Task: give the experimental result for CaCO3 (R-3c, hexagonal axes, Z = 6, diffraction).
Answer: volume of the unit cell 367 Å³

Q: What volume of the unit cell has been measured for PbTe (rock salt, Fm-3m, 8 atoms per cell, 1.2 K, neutron powder diffraction)?
A: 266 Å³.

Task: give the experimental result for LaAsTe (Pnma, Z = 4, 153 K).
Answer: volume of the unit cell 337 Å³

Q: What volume of the unit cell has been measured for Ag5Zn8 (gamma-brass type, I-43m, 52 atoms per cell)?
A: 811 Å³.

Q: What volume of the unit cell has been measured for MnPt5P (P4/mmm, Z = 1, single crystal, 300 K, single-crystal XRD)?
A: 105 Å³.

Task: give the experimental result for CuGa2 (tetragonal, P4/mmm, Z = 1, 3-atom cell).
Answer: volume of the unit cell 47 Å³

Task: give the experimental result for MgP2H16O10 (I41/acd, 232 atoms per cell, diffraction).
Answer: volume of the unit cell 2180 Å³

Task: give the experimental result for C7H6NO4 (P-1, Z = 2, 150 K, diffraction).
Answer: volume of the unit cell 331 Å³